Simulation summary

Compound & Symmetry & experiment & Theory & Result \\
\hline
orthorhombic Al$_2$S$_3$ & Imm2 & Al2S3 (P61): heat capacity = 105.1 J/(mol K) (298.15 K, evaluated compilation), standard entropy = 116.9 J/(mol K) (single crystal, 298 K) & DFT (r2SCAN) & lowest zone-center optical phonon frequency (negative if imaginary) 99.94 cm⁻¹; isotropically averaged linear thermal expansion coefficient (TEC) at 300 K 7.631 ppm/°C; Gruneisen gamma at 300 K 0.501; isobaric heat capacity at 300 K 104.30 J/(mol K); entropy at 298.15 K 116.25 J/(mol K) \\
rhombohedral Sr$_3$Rh$_7$B$_2$ & R-3m & - & DFT (r2SCAN) & hull distance 15 meV/atom; cohesive energy E$_c$ 5.08 eV atom⁻¹; DOS at the Fermi level 0.60 per eV per atom; γ$_{band}$ 17.2 mJ/(mol K²); density 8.42 g/cm^3 \\